When Cs2SbCl6 (I41/amd) is calculated with HSE06, the mean atomic volume is 34.8 A^3/atom.
When KMn4AsS3 (Amm2, no. 38) is calculated with r2SCAN, the mean atomic volume is 25.4 A^3/atom.
When NaAcRe2O6 (Pmma, no. 51) is calculated with r2SCAN, the mean atomic volume is 12.5 A^3/atom.
We ran r2SCAN on La3O3(BO3) (R-3) and found that its mean atomic volume is 15.8 A^3/atom.
We ran WC on AuGa2 (Fm-3m) (-2.4% uniaxial strain along [001]) and found that its mean atomic volume is 19.0 A^3/atom. When unstrained AuGa2 (Fm-3m) is measured, the volume is 18.57 Å³/atom (diffraction).
We ran PBEsol on NaMgCd3P3 (P21/m, no. 11) and found that its mean atomic volume is 21.9 A^3/atom.
We ran rigid-ion Morse (force field) on ordered Zr0.5Ti0.5O2 (I41/amd, no. 141) and found that its mean atomic volume is 12.4 A^3/atom.
We ran r2SCAN on Heusler Pd2ZrAl (Fm-3m, no. 225) and found that its mean atomic volume is 16.6 A^3/atom.
We ran r2SCAN on Li4WO5 (I4, no. 79) and found that its mean atomic volume is 8.8 A^3/atom.
We ran PBE on TiWC (P3m1, no. 156) and found that its mean atomic volume is 12.6 A^3/atom.
When Nb2CH2 (P-3m1, no. 164) is calculated with r2SCAN, the mean atomic volume is 9.3 A^3/atom.
When PtAu7In2 (C2/m, no. 12) (NSP calculation) is calculated with r2SCAN, the mean atomic volume is 17.9 A^3/atom.